Computed values

## CsLiBeI4 (P21/m)
r²SCAN+rVV10 results
main component Vzz of the EFG tensor at Cs: -1.76 ×10²¹ V/m²
ηQ(Cs): 0.29
Cs NQCC (absolute value): 0.146 MHz
position of the highest-frequency peak in the cesium NQR spectrum: 0.031 MHz
main component Vzz of the EFG tensor at Li: -0.084 ×10²¹ V/m²
ηQ(Li): 0.76

## cuprite Cu2O(111) with an orthorhombic Ag2SeO4(001) overlayer
r²SCAN+rVV10 results
work per unit area to separate the interface into two free surfaces: 1.33 J/m²
shortest nearest-neighbour distance across the interface: 1.87 Å
interfacial dipole energy: 0.485 eV

## K5UBr8 (I-4)
r²SCAN+U results
⟨q_Bader⟩(K): 0.85 e
⟨q_Bader⟩(U): 2.06 e
⟨q_Bader⟩(Br): -0.79 e

## hexagonal Hf6Sn2P (P-62m), Sn-119 Mossbauer data
DFT-r2SCAN results
δIS (Sn, rel. to CaSnO3 or SnO2): 1.61 mm/s
Sn quadrupole splitting: -0.67 mm/s
main component Vzz of the EFG tensor at Sn: 8.08 ×10²¹ V/m²
ηQ(Sn): 0.00

## cubic YZrW4 (F-43m)
DFT-r2SCAN results
CIELAB lightness: 83
CIE 1976 a* coordinate: -2
CIELAB b* (+ yellow, − blue): 0.00
C*ab: 2

## CoPt3 (Pmm2)
DFT-r2SCAN results
bulk resistivity times mean free path along the axis where the product is largest: 9.19 ×10⁻¹⁶ Ω m²
transport spin polarization: 22 %

## trigonal Nb5Te8 (P312)
r²SCAN+rVV10 results
Nb 4d contribution to N(EF) in states per eV per Nb atom: 0.59
Te 5s contribution to N(EF) in states per eV per Te atom: 0.008
Te 5p contribution to N(EF) in states per eV per Te atom: 0.11

## Sr2PdBi3 (Pmm2)
r²SCAN+rVV10 results
imaginary part of the interband dielectric function at 0.5 eV: 7.5
imaginary part of the interband dielectric function at 0.75 eV: 17
imaginary part of the interband dielectric function at 1 eV: 25
imaginary part of the interband dielectric function at 1.25 eV: 24
imaginary part of the interband dielectric function at 1.5 eV: 25
imaginary part of the interband dielectric function at 2 eV: 16

## SnHg3S4 (P-43m)
HSE12 results
calculated E_gap: 1.21 eV

## hexagonal HgPbTe2 (P6_3mc)
DFT-PBEsol results
electron band mass: 0.10 m0

## rhombohedral ZnHfO3 (R3c)
vdW-DF results
bulk modulus: 166 GPa

## monoclinic YMnO3 (P2_1/m)
r²SCAN+U shifted to the HSE06 gap results
refractive index in the long-wavelength limit: 2.06
high-frequency dielectric constant: 4.24
refractive index at a wavelength of 589 nm: 2.13
optical birefringence (λ → ∞): 0.298
birefringence at a wavelength of 589 nm: 0.371
Abbe coefficient: 19
lab value: YMnO3 (hexagonal, P63cm): refractive index 4 (far infrared, 15 to 50 cm-1, far-infrared transmission)

## YbMn6Ge6 (Amm2)
DFT-r2SCAN results
5d orbital population per Yb atom (occupied states): 2.3
mean energy of the filled ytterbium 5d states measured from the Fermi level: -4.41 eV
4f orbital population per Yb atom (occupied states): 13.7
mean energy of the filled ytterbium 4f states measured from the Fermi level: -0.36 eV
3d orbital population per Mn atom (occupied states): 5.7
mean energy of the filled manganese 3d states measured from the Fermi level: -2.75 eV

## rhombohedral KAlSbH (R3m)
vdW-DF3-opt1 results
lowest Γ-point phonon frequency excluding acoustic modes (imaginary reported as negative): 90.06 1/cm

## NaHf5Te10 (P-1), (01-1) surface
r²SCAN+rVV10 results
work function φ: 3.57 eV

## orthorhombic GaS (Pnnm)
DFT-PBEsol results
volume: 22.0 Å³ per atom
lab value: GaS (P63/mmc): volume 21.57 Å³/atom (diffraction)